Computed values

At the r²SCAN level, a (010)-oriented surface of calcium zinc phosphate (CaZn<sub>2</sub>(PO<sub>4</sub>)<sub>2</sub>) (space group P-1) (top layer O, then Zn) shows an energy of occupied surface states above the valence band maximum of 0.44 eV and a directionally averaged tensile surface stress of -0.2 N/m.

At the r²SCAN level, CuHf<sub>2</sub>Li<sub>3</sub>Se<sub>6</sub> (space group C2/m) shows a Hf–Se nearest-neighbor distance of 2.67 Å, a Cu–Se nearest-neighbor distance of 2.71 Å and a Li–Se nearest-neighbor distance of 2.72 Å.

At the r²SCAN level, AgCu<sub>3</sub>Ni (space group Imm2) ((001) in-plane biaxial strain of -1.5%) shows a lowest Γ-point phonon frequency excluding acoustic modes (imaginary reported as negative) of 102.3 cm⁻¹.

At the GGA-PBEsol level, Ba<sub>2</sub>CaLaSb<sub>2</sub> (space group P-4m2) (at the lattice parameters of Ba<sub>2</sub>CaScSb<sub>2</sub>) shows a lowest Γ-point phonon frequency excluding acoustic modes (imaginary reported as negative) of 34.11 cm⁻¹.

According to r²SCAN, a (101)-oriented surface of C<sub>3</sub>NbTa<sub>2</sub> (space group Immm) (top layer TaC, then NbC) has a workfunction of 3.75 eV.

At the r²SCAN level, a (011)-oriented surface of Pt<sub>5</sub>Ti<sub>3</sub> (space group Ibam) (top layer a half-occupied layer of Pt, then a half-occupied layer of Pt and Pt) shows a surface energy γ of 2.17 J/m².

According to r²SCAN, AuNbPd (space group I4mm) has a mean atomic volume of 16.5 Å³ per atom.

At the r2SCAN+rVV10 level, a self-trapped electron in YCuTe2 (space group P3m1) (remark: no self-trapped carrier was found) shows a trapping energy E<sub>trap</sub> of 0.00 eV.

At the HSE level, F<sub>2</sub>INaSn (space group P2<sub>1</sub>/m) shows an average nearest-neighbor distance at the 9-coordinate I site of 3.506 Å.

At the r2SCAN+rVV10 level, NiAs-type zirconium monotelluride (space group P6<sub>3</sub>/mmc) shows a calculated E<sub>gap</sub> of 0.00 eV.

According to r²SCAN, LaN<sub>2</sub> (space group C2/c) has a mean atomic volume of 14.6 Å³ per atom.

At the r²SCAN level, AsSbSc<sub>4</sub>Te<sub>2</sub> (space group P2/m) shows a R(450 nm) of 33 %, a R(550 nm) of 34 %, a R(633 nm) of 33 % and a R(650 nm) of 33 %.

At the HSE level, Ba<sub>3</sub>Cu<sub>2</sub>O<sub>5</sub>S<sub>2</sub>Sc<sub>2</sub> (space group I4/mmm) (under uniaxial strain of -2.25% in the [001] direction, other dimensions fixed) shows a calculated E<sub>gap</sub> of 2.96 eV. As measured, unstrained Ba3Cu2O5S2Sc2 (I4/mmm) has a band gap of 3.24 eV (powder, diffuse reflectance).

According to r²SCAN, tantalum digermanide (TaGe<sub>2</sub>) (space group P6<sub>2</sub>22) has a temperature coefficient of resistance (TCR) at room temperature of 0.36 % per K, an electrical resistivity at 77 K of 7.0 μΩ·cm, a 300 K resistivity of a 8 nm line along the most conductive of the three axes of 56 μΩ·cm, a current-weighted MFP at room temperature of 5.2 nm, a Drude scattering time τ at room temperature of 7.4 fs and an electronic part of the thermal conductivity at room temperature derived from the electrical resistivity via the W–F law of 17 W m-1 K-1.

At the r²SCAN level, B<sub>4</sub>O<sub>9</sub>Sn<sub>3</sub> (space group P2<sub>1</sub>/c) shows a mean net atomic charge of Sn from Bader analysis of 1.43 e, a mean net atomic charge of B from Bader analysis of 2.44 e and a mean net atomic charge of O from Bader analysis of -1.56 e.

According to r²SCAN, NbNi<sub>3</sub>Pd<sub>2</sub> (space group Cmmm) has a G-modulus of 83.2 GPa, an elastic modulus (E) of 221 GPa, a Poisson coefficient of 0.32, a calculated density of 10.2 g/cm^3, a bulk modulus B of 210 GPa and an elastic anisotropy index Aᵁ of 0.53.

According to r2SCAN+U+rVV10, Cl<sub>8</sub>Fe<sub>2</sub>Tc (space group C2/m) has a ⟨μ<sub>spin</sub>(Fe)⟩ including induced moments of 4 μB and a ⟨μ<sub>spin</sub>(Tc)⟩ including induced moments of 3 μB.

At the r²SCAN level, Cs<sub>2</sub>IrO<sub>12</sub>Te<sub>3</sub> (space group C2/m) (temp. 300 K) shows a phonon thermal conductivity along the a axis of 3.5 W m-1 K-1, a b-direction phonon thermal conductivity k<sub>ph</sub> of 4.1 W m-1 K-1 and a lattice thermal conductivity along the c axis of 3.7 W m-1 K-1.

According to HSE06 + SOC, mobile holes (h⁺) in titanium triselenide (TiSe<sub>3</sub>) (space group P2<sub>1</sub>/m) has a S (600 K, doping 1e+19 cm⁻³) of 347 μV/K, a S (600 K, doping 1e+20 cm⁻³) of 190 μV/K and a S (600 K, doping 1e+21 cm⁻³) of 75 μV/K.

According to r2SCAN+rVV10, CaSe<sub>4</sub>SnSr<sub>2</sub> (space group P2/m) (temp. 600 K) has a frequency below which phonons contribute 50% of κ<sub>L</sub> in 100 nm grains of 56 cm⁻¹ and a frequency below which phonons contribute 90% of κ<sub>L</sub> in 100 nm grains of 128 cm⁻¹.

According to r²SCAN, Ir<sub>2</sub>PdZn<sub>4</sub> (space group I4/mmm) has a V<sub>zz</sub> at the Pd nucleus of 7.01 ×10²¹ V/m², a η<sub>Q</sub>(Pd) of 0.00, a size of the Pd NMR quadrupolar coupling C<sub>Q</sub> of 112 MHz, a highest Pd NQR frequency of 33.5 MHz, a V<sub>zz</sub> at the Zn nucleus of 8.98 ×10²¹ V/m² and a η<sub>Q</sub>(Zn) of 0.46.

At the r2SCAN+rVV10 level, Bi<sub>3</sub>CuZr<sub>5</sub> (space group P6<sub>3</sub>/mcm) shows a surface energy of the most stable facet and termination of 1.12 J/m² and an electron work function for the energetically most favorable surface orientation and termination of 4.38 eV.

According to r²SCAN, HfN<sub>6</sub>Zr<sub>5</sub> (space group C2/m) has a G-modulus of 157 GPa, an elastic modulus (E) of 394 GPa, a Poisson coefficient of 0.25, a calculated density of 8.30 g/cm^3, a bulk modulus B of 266 GPa and an elastic anisotropy index Aᵁ of 0.40.

At the r²SCAN level, B<sub>3</sub>ScTa (space group Cmcm) shows a V<sub>zz</sub> at the Sc nucleus of 1.21 ×10²¹ V/m², a η<sub>Q</sub>(Sc) of 0.07, a size of the Sc NMR quadrupolar coupling C<sub>Q</sub> of 6.43 MHz, a highest Sc NQR frequency of 1.38 MHz, a V<sub>zz</sub> at the Ta nucleus of 14.8 ×10²¹ V/m² and a η<sub>Q</sub>(Ta) of 0.17.